Computed values

[an estimate of Ce³⁺'s light (PBEsol ΔSCF and a learned potential's force constants, scaled to measurement)] α-BaZr(PO4)2 (space group C2/m): estimated Ce³⁺ 5d→4f emission energy = 4.13 eV
[an estimate of Ce³⁺'s light (PBEsol ΔSCF and a learned potential's force constants, scaled to measurement)] Sr7ZrSi6O21 (space group R-3, no. 148): estimated Ce³⁺ 5d→4f emission energy = 3.45 eV
[an estimate of Ce³⁺'s light (r²SCAN+U ΔSCF and a learned potential's force constants, scaled to measurement)] LaLu(BO3)2 (space group P-1, no. 2): estimated Ce³⁺ 5d→4f emission energy = 3.50 eV
[an estimate of Ce³⁺'s light (r²SCAN+U ΔSCF and a learned potential's force constants, scaled to measurement)] Cs2KYH6 (space group R-3m, no. 166): estimated Ce³⁺ 5d→4f emission energy = 1.74 eV